Calculated properties

compound & symmetry & case & method & remark & result & experimental value \\
\hline
C$_{10}$H$_{14}$LiN$_5$O$_3$ & P-1 & - & r²SCAN+rVV10 & - & stiffness matrix element C$_{11}$ 16.7 GPa; stiffness matrix element C$_{12}$ 4.7 GPa; stiffness matrix element C$_{13}$ 5.8 GPa; stiffness matrix element C$_{22}$ 19.8 GPa; stiffness matrix element C$_{23}$ 5.5 GPa; stiffness matrix element C$_{33}$ 10.0 GPa & - \\
Ba2AuSb & - & (110) film, about 12 Å thick (on the ordered crystal's own axes), with Bi for the outermost Sb & PBEsol+D3 & - & electron affinity 2.74 eV & - \\
TaN (10-11) [P-62m]/SrWO$_4$ (001) interface & - & - & r²SCAN+rVV10 with HSE06 band edges & this method failed a lab check: a barrier's change between two metals on one substrate & φ$_{Bn}$ 0.63 eV; φ$_{Bp}$ 5.32 eV & - \\
C$_{12}$H$_{10}$Hg & P2$_1$/c & - & r²SCAN+rVV10 & - & E$_f$ 0.08 eV/atom & - \\
hcp Y & P63/mmc & - & DFT-r2SCAN & - & plasma frequency ω$_p$ 3.07 eV; Fermi velocity v$_F$ (rms) 3.75 ×10⁵ m/s; bulk resistivity × electron mean free path 20.5 ×10⁻¹⁶ Ω m²; lowest plasma frequency ω$_p$ 2.74 eV; Drude plasma energy (maximum over directions) 3.63 eV; resistivity–mean free path product along the best axis 15.2 ×10⁻¹⁶ Ω m² & - \\
CaNpZrO$_6$ & P-31c & - & r²SCAN+U & - & Np–O nearest-neighbor distance 2.07 Å; Zr–O nearest-neighbor distance 2.11 Å; Ca–O nearest-neighbor distance 2.42 Å & - \\
YAsS & Pnma & - & DFT-HSE06 & - & calculated band-gap energy 0.00 eV & - \\
BaSrV2O7 & C2 & - & r²SCAN+D3(BJ) & doubtful: the cell and its end members may not have kept one structure & ΔE$_{mix}$ vs. C2/m Sr$_2$V$_2$O$_7$ and C2/m Ba$_2$V$_2$O$_7$ -1.192 meV atom⁻¹ & - \\
CdFeTeO$_6$ & P4$_2$nm & - & r²SCAN+U & - & EFG V$_{zz}$ (Cd) -3.65 ×10²¹ V/m²; Cd-site field-gradient asymmetry parameter 0.64; EFG V$_{zz}$ (Fe) 2.06 ×10²¹ V/m²; Fe-site field-gradient asymmetry parameter 0.68; EFG V$_{zz}$ (Te) 1.90 ×10²¹ V/m²; Te-site field-gradient asymmetry parameter 0.25 & - \\
Na$_2$SO$_3$ & P-3 & - & AM05 & - & lattice parameter a 5.509 Å; cell length c 6.217 Å & a = 5.451, c = 6.152 Å (hexagonal) \\
KAgBeBr4 & P21/m & - & r²SCAN+rVV10 & - & electron effective mass m* 0.39 m_0 & - \\
CsCa(NO$_2$)$_3$ & R3 & p-type conduction & r²SCAN + SOC & The holes are so heavy that they may hop rather than move in bands, which the calculation assumes & 600 K Seebeck coefficient when doped to 1e+18 carriers per cubic centimeter 835 μV/K; 600 K Seebeck coefficient when doped to 1e+19 carriers per cubic centimeter 637 μV/K; 600 K Seebeck coefficient when doped to 1e+20 carriers per cubic centimeter 438 μV/K; 600 K Seebeck coefficient when doped to 1e+21 carriers per cubic centimeter 239 μV/K & - \\
V$_5$C$_2$ & C2/c & - & DFT-r2SCAN & - & V/N 10.6 Å3/atom & - \\
Gd$_{1.5}$Y$_{1.5}$GaO$_6$ & Cmc2$_1$ & statistically disordered mixed crystal & DFT-r2SCAN & - & average sphere-integrated spin moment magnitude per Gd atom 6.84 μB & - \\
BeZnSn$_2$As$_4$ & I-42m & p-type conduction & HSE06 + SOC & - & (PF/τ)_max (300 K) 7.7 ×10¹⁰ W/(m K² s); (PF/τ)_max (600 K) 27 ×10¹⁰ W/(m K² s); (PF/τ)_max (900 K) 52 ×10¹⁰ W/(m K² s) & - \\
Ag$_2$PdO$_2$ & Immm & conduction electrons & r²SCAN + SOC & The undoped crystal's own electrons and holes change the coefficient by 10 μV/K or more up to 10¹⁸ per cm³ at 300 K, up to 10¹⁹ at 600 K and up to 10²⁰ at 900 K, and the second set's often at heavier doping and lower temperature too. Those values hang on the gap, and on giving electrons and holes the same relaxation time. r2SCAN usually makes a gap too narrow. HSE06 gives these bands a gap of 1.10 eV & 300 K Seebeck coefficient when doped to 1e+18 carriers per cubic centimeter -398 μV/K; 300 K Seebeck coefficient when doped to 1e+19 carriers per cubic centimeter -285 μV/K; 300 K Seebeck coefficient when doped to 1e+20 carriers per cubic centimeter -132 μV/K; 300 K Seebeck coefficient when doped to 1e+21 carriers per cubic centimeter -36 μV/K & - \\
Al5C3N & P63/mmc & - & DFT-r2SCAN & - & average linear thermal expansion coefficient at 1000 K 9.2 ppm/°C & - \\
MoP & Pnma & - & DFT-r2SCAN & - & bulk modulus 202 GPa & MoP (WC-type hexagonal, P-6m2): bulk modulus 213 GPa (powder, 300 K, high-pressure synchrotron XRD) \\
Ca2AlSi3 & Imm2 & - & DFT-r2SCAN & - & E$_f$ -0.42 eV/atom & - \\
HfTi2Ir2In3 & Amm2 & - & DFT-r2SCAN & - & ρλ product along the least favorable axis 66.6 ×10⁻¹⁶ Ω m² & - \\
CsLaCdO$_3$ & P2$_1$/m & - & DFT-r2SCAN & - & average Bader volume of Cs 36.2 Å3; average Bader volume of La 19.7 Å3; average Bader volume of Cd 20.8 Å3; average Bader volume of O 17.3 Å3 & - \\
CePtSnH2 & P63/mmc & - & DFT-r2SCAN & - & spontaneous magnetization 0.14 T; spin polarisation at the Fermi level 34 % & - \\
La$_7$GaBi$_2$N$_2$ & I4/mmm & (103) surface, outermost layer Bi, subsurface La, La, Ga and N & r²SCAN+rVV10 & - & workfunction 3.24 eV & - \\
Ru2HfIn & P4/mmm & - & DFT-r2SCAN & - & DOS(E$_F$) (with SOC) 0.51 per eV per atom & - \\